First-principles data

r²SCAN gives Mg2GaVO6 (No. 146) (remark: signs depend on the cell's orientation) an ions' part of the Pockels coefficient (r33) of 24.9 pm/V, an ions' part of the Pockels coefficient (r13) of 12.9 pm/V, an ions' part of the Pockels coefficient (r51) of 4.88 pm/V, an ions' part of the Pockels coefficient (r22) of 0.87 pm/V, an ions' part of the Pockels coefficient (r41) of -0.10 pm/V and an ions' part of the Pockels coefficient (r11) of -0.07 pm/V.

r²SCAN gives Pd12CuIn3 (P4/mmm) a states at the Fermi level of 0.67 per eV per atom.

HSE06 predicts that a cadmium-for-zirconium substitution (Cd_Zr) in m-zirconium oxide (1/8 substitution) has a computed widest gap near the Fermi level of 3.813 eV, a computed gap between filled and empty levels of 0.788 eV, a net spin moment of the cell of 2 μB and a largest spin moment on one atom of 0.617 μB. As measured, undoped ZrO2 (P21/c) has a band gap of 5.5 eV.

HSE06 predicts that GdScAu2Ge2 (No. 156) has a computed band gap of 0.00 eV.

r²SCAN predicts that Ca2NBr (R-3m) (remark: without LO-TO splitting) has a top optical phonon of 418 cm-1.

r²SCAN predicts that ScZr2AlC (No. 123) has a reflectance (450 nm) of 59 %, a reflectance (550 nm) of 51 %, a reflectance (633 nm) of 49 % and a reflectance (650 nm) of 48 %.

HSE06 gives a tellurium-for-antimony substitution (Te_Sb) in BaSb2Se4 (No. 14) (at (0.01, 0.51, 0.36) on a 4e lattice site) a transition level above valence band (+1/-1) of 0.93 eV and a transition level below conduction band (+1/-1) of 0.72 eV.

r2SCAN+U predicts that PbCo(SeO3)2 (Pna21) has a hole mass (along b) of 2.5 m_e, a hole mass (along c) of 6.0 m_e and a hole mass (along a) of 8.2 m_e.